{"compound": "AlBN2", "space_group": "P3m1", "system": "biaxial ε_∥ = +1%, (0001) plane", "method": "r2SCAN", "lattice constant a [Å]": 2.886, "lattice constant c [Å]": 4.632, "density [g/cm³]": 3.271, "mean distance to the nearest neighbour [Å]": 1.647, "shortest distance from Al to its first shell of neighbours [Å]": 1.805, "longest distance from Al to its first shell of neighbours [Å]": 1.884}
{"compound": "Re4Si7", "space_group": "Cm", "method": "r²SCANh", "lattice constant a [Å]": 23.096, "lattice constant b [Å]": 3.130, "lattice constant c [Å]": 8.268, "cell angle β [degrees]": 92.83}
{"compound": "MgGa", "space_group": "P-6m2", "method": "r2SCAN", "lattice constant a [Å]": 3.164, "lattice constant c [Å]": 4.457, "density [g/cm³]": 4.040, "mean distance to the nearest neighbour [Å]": 2.882}
{"compound": "SmScO3", "space_group": "Pnma", "method": "LAK", "lattice constant a [Å]": 5.817, "lattice constant b [Å]": 8.040, "lattice constant c [Å]": 5.560, "measured": "a = 5.762, b = 7.967, c = 5.534 Å (diffraction, on the paper's own axes)"}
{"compound": "tin(II) telluride", "space_group": "Pnma", "method": "r²SCAN+rVV10", "lattice constant a [Å]": 12.26, "lattice constant b [Å]": 4.426, "lattice constant c [Å]": 4.777, "density [g/cm³]": 6.315, "mean distance to the nearest neighbour [Å]": 2.952, "shortest distance from Te to its first shell of neighbours [Å]": 2.952, "measured": "SnTe (Fm-3m): density = 6.445 g/cm³ (single crystal, 300 K)"}
{"compound": "TaNbAsP", "space_group": "Cc", "system": "Si incorporated on the As sublattice (site 1 of 2), site fraction 1/8", "method": "r2SCAN", "lattice constant a [Å]": 9.608, "lattice constant b [Å]": 9.607, "lattice constant c [Å]": 6.232, "mean distance from the doped site to its 6 nearest neighbours [Å]": 2.609, "change in volume per atom [%]": -0.311}
{"compound": "Ti3IrCo2", "space_group": "P-3m1", "system": "uniaxial [1-100] strain of +3%", "method": "PBEsol", "lattice constant a [Å]": 4.318, "lattice constant c [Å]": 10.29, "density [g/cm³]": 9.279, "mean distance to the nearest neighbour [Å]": 2.528, "shortest distance from Ir to its first shell of neighbours [Å]": 2.598, "longest distance from Ir to its first shell of neighbours [Å]": 3.087}
{"compound": "Po2Bi2S", "system": "free-standing 2D crystal, bilayer, 180° twist, Po on top of Po", "method": "HSE06+D3", "lattice constant a [Å]": 4.282, "mean distance to the nearest neighbour [Å]": 3.039, "height between the outermost atoms [Å]": 18.17, "spacing of the two layers' centres [Å]": 11.05}
{"compound": "PbFe12O19", "space_group": "P63/mmc", "method": "LAK", "lattice constant a [Å]": 5.928, "lattice constant c [Å]": 23.267, "measured": "a = 5.89, c = 23.07 Å"}
{"compound": "lithium indium telluride", "space_group": "P-3m1", "method": "HSE06", "lattice constant a [Å]": 4.231, "lattice constant c [Å]": 6.942, "density [g/cm³]": 5.815, "mean distance to the nearest neighbour [Å]": 2.988, "shortest distance from In to its first shell of neighbours [Å]": 2.980, "longest distance from In to its first shell of neighbours [Å]": 2.980, "measured": "LiInTe2 (tetragonal, I-42d): density = 4.87 g/cm³"}
{"compound": "BSe", "space_group": "P-3m1", "method": "HSE06+D3", "lattice constant a [Å]": 3.235, "lattice constant c [Å]": 7.324, "density [g/cm³]": 4.492, "mean distance to the nearest neighbour [Å]": 1.881}
{"compound": "platinum tetrafluoride", "space_group": "I41md", "method": "PBEsol", "lattice constant a [Å]": 6.656, "lattice constant c [Å]": 5.848, "density [g/cm³]": 6.950, "mean distance to the nearest neighbour [Å]": 1.908, "shortest distance from F to its first shell of neighbours [Å]": 1.869, "longest distance from F to its first shell of neighbours [Å]": 2.038, "measured": "PtF4 (Fdd2): density = 7.08 g/cm³"}
{"compound": "fluorite CdF2", "space_group": "Fm-3m", "method": "r2SCAN", "lattice constant a [Å]": 5.388, "density [g/cm³]": 6.385, "mean distance to the nearest neighbour [Å]": 2.333, "mean distance from Cd to its 8 nearest neighbours [Å]": 2.333, "measured": "a = 5.389 Å (fluorite), density = 6.33 g/cm³ (298 K)"}
{"compound": "fcc cesium", "method": "B3LYP", "lattice constant a [Å]": 7.926}
{"compound": "PtCu", "space_group": "C2", "system": "biaxial ε_∥ = -2.4%, (100) plane", "method": "r2SCAN", "lattice constant a [Å]": 9.483, "lattice constant b [Å]": 5.255, "lattice constant c [Å]": 4.491, "density [g/cm³]": 16.19, "mean distance to the nearest neighbour [Å]": 2.572, "shortest distance from Cu to its first shell of neighbours [Å]": 2.557, "measured": "unstrained PtCu (hongshiite, R-3m): density = 15.63 g/cm³"}
{"compound": "Ta8Nb3", "space_group": "C2/m", "method": "r2SCAN", "lattice constant a [Å]": 15.54, "lattice constant b [Å]": 4.662, "lattice constant c [Å]": 5.489, "density [g/cm³]": 14.42, "mean distance to the nearest neighbour [Å]": 2.838, "β of the conventional cell [°]": 90.22}
{"compound": "BaSrTiS4", "space_group": "P21/m", "method": "r2SCAN", "lattice constant a [Å]": 6.869, "lattice constant b [Å]": 6.786, "lattice constant c [Å]": 8.666, "density [g/cm³]": 3.473, "mean distance to the nearest neighbour [Å]": 2.489, "β of the conventional cell [°]": 108.3}
{"compound": "HfNiSi2", "space_group": "P4/nmm", "system": "Au incorporated on the Ni sublattice, site fraction 1/8", "method": "r2SCAN", "lattice constant a [Å]": 3.684, "lattice constant c [Å]": 8.849, "mean distance from the doped site to its 12 nearest neighbours [Å]": 2.687, "change in volume per atom [%]": 1.696}
{"compound": "Ba2LaNbO6", "space_group": "R-3", "method": "HSE06", "lattice constant a [Å]": 6.137, "lattice constant c [Å]": 14.77, "density [g/cm³]": 6.231, "mean distance to the nearest neighbour [Å]": 2.176}
{"compound": "Nb2WMo4", "space_group": "Fmm2", "system": "uniaxial [010] strain of +1.2%", "method": "r2SCAN", "lattice constant a [Å]": 3.185, "lattice constant b [Å]": 4.577, "lattice constant c [Å]": 31.40, "density [g/cm³]": 10.93, "mean distance to the nearest neighbour [Å]": 2.734, "shortest distance from W to its first shell of neighbours [Å]": 2.709}
{"compound": "Cd2SnGeP2As2", "space_group": "C2", "method": "r2SCAN", "lattice constant a [Å]": 8.391, "lattice constant b [Å]": 11.47, "lattice constant c [Å]": 5.910, "density [g/cm³]": 5.147, "mean distance to the nearest neighbour [Å]": 2.454, "β of the conventional cell [°]": 134.6}
{"compound": "Sr3Ga2Al2", "space_group": "C2/m", "system": "Tl incorporated on the Al sublattice, site fraction 1/8", "method": "r2SCAN", "lattice constant a [Å]": 12.11, "lattice constant b [Å]": 4.469, "lattice constant c [Å]": 8.644, "mean distance from the doped site to its 3 nearest neighbours [Å]": 2.728, "change in volume per atom [%]": 0.915}
{"compound": "GeSi5", "space_group": "Pmn21", "method": "HSE06", "lattice constant a [Å]": 3.874, "lattice constant b [Å]": 11.62, "lattice constant c [Å]": 5.474, "density [g/cm³]": 2.873, "mean distance to the nearest neighbour [Å]": 2.360, "shortest distance between two atoms other than H [Å]": 2.350}
{"compound": "β-potassium hexafluoroaluminate", "method": "BLYP", "lattice constant a [Å]": 13.663, "lattice constant c [Å]": 8.811}